Computed values

Calculations on orthorhombic LaZn3As3 in Pnma with DFT (r2SCAN) yield a static k value of 31.
Calculations on rhombohedral Ra2AsI in R-3m (under uniaxial strain of -2% in the [11-20] direction) with DFT (PBEsol) (remark: doubtful) yield a static k value of 14.
Calculations on RbKAgSb in Ama2 with DFT (r2SCAN) yield a static k value of 11.
With DFT (r2SCAN), we obtain for orthorhombic LaAuOTe in Cmme a static k value of 18.
Calculations on monoclinic LiB2N2H11 in P2_1/c with r2SCAN and r2SCAN+rVV10 yield a static k value of 4.
Calculations on Cd2Br3Cl3 in C2 (at 1.5 GPa) with DFT (PBEsol) yield a static k value of 8.
Calculations on monoclinic ZnSF in C2 with DFT (r2SCAN) yield a static k value of 5.
With r2SCAN and PBEsol+U, we obtain for monoclinic Ag4MnSb2S6 in P2_1/c a static k value of 17.
Calculations on trigonal Ba5Ta4O15 in P-3m1 with hybrid DFT (HSE06) yield a static k value of 43. When it is measured, the static permittivity is 28 (powder, microwave resonator).
With r2SCAN and r2SCAN+rVV10, we obtain for monoclinic TaIrSe4 in Cm a static k value of 18.
With DFT (PBEsol), we obtain for wurtzite-stannite Ag2ZnSiS4 a static k value of 9.
Calculations on cubic sodium chlorate in P2_13 with B3LYP yield a static k value of 5. Experiment gives it a static permittivity of 5.76 (301 K, at 1 kHz, constant stress).
Calculations on tetragonal ordered Cd0.2Zn0.8Se in I-4m2 with DFT (r2SCAN) yield a static k value of 10.
With r2SCAN+U and HSE06, we obtain for monoclinic Y2CoTiO6 in P2_1/c a static k value of 24.
Calculations on K2CdSiS4 in C2 with DFT (r2SCAN) yield a static k value of 10.
With DFT (r2SCAN), we obtain for monoclinic Sr2HfSnO6 in C2/m a static k value of 22.